r²SCAN+rVV10 gives IP₅Sr₈ (I-4, no. 82) a mean atomic volume of 29 Å3/atom.

PET-OMAD-S (machine-learned potential) gives WMoO6 (P4/mmm) (at 5 GPa) a mean atomic volume of 13 Å3/atom.

DFT (LDA) predicts that calcium carbonate (Imm2, no. 44) has a mean atomic volume of 11 Å3/atom. In experiments on CaCO3 (R-3c), the volume is 12.25 Å³/atom (295 K, diffraction).

DFT (r2SCAN) predicts that CoGe₃Zr (Pbcm, no. 57) has a mean atomic volume of 16 Å3/atom.

hybrid DFT (HSE06) predicts that CsICl2 (R-3m) has a mean atomic volume of 38 Å3/atom. Measurements on it find a volume of 35.27 Å³/atom (diffraction).

SG4 predicts that CdMgSe₅Zn₃ (R3m, no. 160) has a mean atomic volume of 24 Å3/atom.

PET-MAD-S 1.6 (machine-learned potential) predicts that AlBN₂ (P-4m2, no. 115) (+1.5% biaxial strain in the (110) plane) has a mean atomic volume of 8 Å3/atom.

r²SCAN+rVV10 predicts that tricalcium diarsenide (P-3m1, no. 164) has a mean atomic volume of 28 Å3/atom.

r²SCAN+U predicts that F₈Na₂Ni₃ (C2/m, no. 12) has a mean atomic volume of 13 Å3/atom.

DFT (r2SCAN) predicts that rubidium pentafluoroantimonate(III) (Cmcm, no. 63) has a mean atomic volume of 19 Å3/atom.

r²SCAN+rVV10 predicts that InNiO₂ (C2/m, no. 12) has a mean atomic volume of 12 Å3/atom.

DFT (r2SCAN) gives Co₃Ge₂Si (P6/mmm, no. 191) a mean atomic volume of 13 Å3/atom.

SCAN+rVV10 predicts that HfPt₃S₈ (P-3m1, no. 164) has a mean atomic volume of 19 Å3/atom.

hybrid DFT (HSE06) predicts that HfSnO (P3m1) has a mean atomic volume of 21 Å3/atom.

r²SCAN+rVV10 gives C₇H₆N₂O₃S₂ (C2/c, no. 15) a mean atomic volume of 10 Å3/atom.

DFT (r2SCAN) predicts that CaGe₂HfO₇ (C2, no. 5) has a mean atomic volume of 13 Å3/atom.